crystal, symmetry, case, functional, result, experiment
C4H10Se, P21, at a pressure of 4 GPa, DFT (LDA), CBM effective mass 0.85 mₑ, -
LuSbI6, C2, "(001) biaxial strain, ε = -1%", HSE06+D3(BJ), frequency of the lowest Γ-point optical mode (negative values denote imaginary frequencies) 39.31 1/cm, -
NbIn4, Im-3m, (310) surface, DFT (r2SCAN), surface energy 0.95 J/m^2, -
In2IrSc, Cmcm, -, DFT (r2SCAN), bulk resistivity times mean free path along the axis where the product is largest 18.2 ×10⁻¹⁶ Ω m², -
ZnP2, Pna21, -, "the study of doping limits (r2SCAN+rVV10, against HSE06's band edges)", "p-type dopability limit above the valence band edge -0.27 eV; n-type Fermi-level limit below E_C -0.41 eV; higher of the two doping limits, each measured into the gap from its band edge -0.27 eV", -
tetragonal BaO2, -, -, DFT (r2SCAN), Ba-site V_zz -1.24 ×10²¹ V/m²; quadrupole asymmetry parameter for barium 0.00; abs(C_Q) for Ba 7.10 MHz; frequency of the uppermost Ba NQR line 3.55 MHz; O-site V_zz 29.3 ×10²¹ V/m²; quadrupole asymmetry parameter for oxygen 0.00, -
SnK2O3, Pnma, -, DFT (r2SCAN), mass-specific isochoric heat capacity at 298 K 0.515 J/g·K, -
Sr3CdIrO6, R-3c, -, DFT (r2SCAN), electron occupation of the 4d subshell per cadmium atom 9.9; occupied Cd 4d band center relative to the valence band maximum -8.29 eV; electron occupation of the 5d subshell per iridium atom 6.7; occupied Ir 5d band center relative to the valence band maximum -3.57 eV; electron occupation of the 2p subshell per oxygen atom 5.2; occupied O 2p band center relative to the valence band maximum -3.56 eV, -
Ir4VNbTa2Ge4, I-42m, -, DFT (r2SCAN), incompressibility 209 GPa, -
CuPd, Pnma, -, DFT-PBEsol, formation energy from the elements -0.09 eV per atom, CuPd (Pm-3m): formation enthalpy -25.3 kJ/mol
CuAsTeSe, R3m, -, r2SCAN+rVV10, m* of holes parallel to the (001) plane 0.35 mₑ; c-axis hole effective mass 0.56 mₑ, -
CdTl2SiTe4, I-42m, -, r2SCAN+SOC, "bandgap (r2SCAN, SOC included) 0.70 eV", -